Computed values

With r2SCAN shifted to the HSE06 gap with spin–orbit coupling, we obtain for cubic CsPbF3 in Pm-3m a long-wavelength refractive index of 1.73, an electronic contribution to the dielectric constant of 3.00, a refractive index at 589 nm of 1.79, a direct absorption onset at α = 1 μm⁻¹ of 2.76 eV, a calculated onset energy in excess of the band gap Eg of 0.07 eV and a direct absorption onset at α = 10 μm⁻¹ of 4.35 eV. When it is measured, the refractive index is 1.599 (powder, at 589 nm, grain immersion). Calculations on the barium magnesium beryllium fluoride BaMgBe2F8 in C2/m, no. 12 with r2SCAN yield a formation energy from the elements of -3.78 eV per atom. With r2SCAN, we obtain for TiNb5Rh6 in Immm a mean net atomic charge of Ti from Bader analysis of 1.51 e, a mean net atomic charge of Nb from Bader analysis of 1.06 e and a mean net atomic charge of Rh from Bader analysis of -1.13 e. With r2SCAN, we obtain for intermetallic RuSn2 in I4/mcm, no. 140 a shear modulus μ of 69 GPa and an elastic modulus of 177 GPa. With HISS, we obtain for intermetallic Hf2WAl3 in R-3m, no. 166 a calculated band gap of 0.00 eV. With r2SCAN, we obtain for the yttrium nickel sulfide Y4NiS3 in P2/c, no. 13 a magnetic moment of 0.00 Bohr magnetons per atom. Calculations on a terbium atom occupying a zinc lattice site in ordered Mg0.5Zn0.5Se in I-42d, no. 122 with r2SCAN+rVV10 with HSE06 band edges (remark: further charges may be stable; 4f levels left out) yield a (+1/-1) level relative to the valence band maximum of 2.93 eV and a (+1/-1) level's depth below the conduction band minimum of 0.13 eV. Calculations on Sb-121 Mossbauer data on MgMnSb2S4Br2 in C2/m, no. 12 with r2SCAN+rVV10 yield a Sb Mössbauer shift δ (w.r.t. InSb) of -6.40 mm/s, a Sb quadrupole coupling constant of 9.17 mm/s, an antimony electric field gradient (Vzz) of -20.9 ×10²¹ V/m² and an EFG asymmetry (Sb) of 0.09. Calculations on YBiIrO5 in P4/nmm with r2SCAN+rVV10 (remark: the magnetic order is undecided) yield a maximum local magnetic moment of 0.26 Bohr magnetons, a net magnetization of 0.03 T, an absolute value of the spin polarization at EF of 41 % and an E(lowest non-FM order) − E(FM) of 0.0 meV per magnetic atom. With r2SCAN, we obtain for Ca2Au4Zn3In in P-4m2 a ρ × λ (worst axis) of 29.0 ×10⁻¹⁶ Ω m². With r2SCAN, we obtain for Cd3SeTe2 in P3m1, no. 156 a calculated direct band gap of 0.732 eV. With PBEsol, we obtain for Co2Be in I4/mcm an incompressibility of 210 GPa. Calculations on the manganese iridium phosphide MnIrP in Pnma, no. 62 with r2SCAN yield a manganese electric field gradient (Vzz) of -2.56 ×10²¹ V/m², a magnitude of the Mn quadrupole coupling constant of 20.4 MHz, a highest pure quadrupole resonance frequency of manganese of 6.12 MHz, a phosphorus electric field gradient (Vzz) of -1.94 ×10²¹ V/m² and an EFG asymmetry (P) of 0.83. Calculations on skippenite (Bi2Se2Te) in R-3m with HISS+SOC yield a calculated band gap of 0.23 eV. When Bi2Se2Te (alloy, R-3m) is measured, the band gap is 0.25 eV (ARPES at 10-80 K). Calculations on zavaritskite (BiOF) with HSE06 yield a calculated band gap of 4.50 eV. Experiment gives it a band gap of 3.6 eV (matlockite (PbFCl) type). Calculations on the titanium nitride TiN (-1.2% (111) biaxial strain) with r2SCAN yield an electronic DOS in a window of about ±0.2 eV centered on the Fermi energy of 0.399 states/eV per atom, a mean carrier speed at the Fermi energy of 7.352 10⁵ m/s, an intraband plasma frequency ωp (isotropic average) of 7.974 eV, a free-carrier plasma energy in the ab plane of 8.028 eV, a c-axis Drude plasma frequency of 7.864 eV and a (ρλ)_avg over directions of 5.941 10⁻¹⁶ Ω m². Experimentally, unstrained TiN (Fm-3m) has a plasma energy of 7 eV. With r2SCAN, we obtain for D023 ZrAl3 an unscreened plasma energy of the conduction electrons of 4.44 eV, a minimum unscreened ħω_p over polarizations of 3.52 eV, a lowest plasmon frequency of 16.47 eV, an αs (opaque sample) of 44 %, a T_vis of a 10 nm film of 16 % and a hyperbolic bandwidth of 0.00 eV. Calculations on intermetallic Pd15In4Bi in P4/mmm, no. 123 with r2SCAN yield a mean net atomic charge of Pd from Bader analysis of -0.27 e, a mean net atomic charge of In from Bader analysis of 0.85 e and a mean net atomic charge of Bi from Bader analysis of 0.72 e. Calculations on intermetallic Co3IrPt4 in Pmma, no. 51 with r2SCAN yield a magnitude of the spin contribution to the cobalt magnetic moment in the presence of SOC of 2.22 Bohr magnetons, a magnitude of the spin contribution to the iridium magnetic moment in the presence of SOC of 0.50 Bohr magnetons, a magnitude of the spin contribution to the platinum magnetic moment in the presence of SOC of 0.32 Bohr magnetons and a total spin moment M_spin with spin–orbit coupling (SOC) of 8.02 μB per formula unit. Calculations on intermetallic CaLa5In6 in Cmmm, no. 65 with r2SCAN yield an absorptive part of the interband relative permittivity at 3 eV of 9.1 and an absorptive part of the interband relative permittivity at 5 eV of 4.8. With r2SCAN, we obtain for intermetallic MoIr5Ga4 in P4/mmm, no. 123 a ρ × λ (worst axis) of 15.2 ×10⁻¹⁶ Ω m². Calculations on La2Pd3AuGa4 in P-4m2 with r2SCAN yield a ρ × λ (worst axis) of 26.7 ×10⁻¹⁶ Ω m². With r2SCAN+rVV10, we obtain for amorphous germanium-antimony-selenium (37 at.% Ge, 19 at.% Sb and 44 at.% Se) (remark: a learned potential made the glass; this method failed its lab check; its conductivities tend to be low) a thermal conductivity (Allen-Feldman, 600 K) of 0.177 W m⁻¹ K⁻¹. With PBEsol, we obtain for a two-dimensional crystal of ordered W0.5Mo0.5Te0.5SSe0.5 (remark: doubtful) an electron affinity χ of 4.57 eV.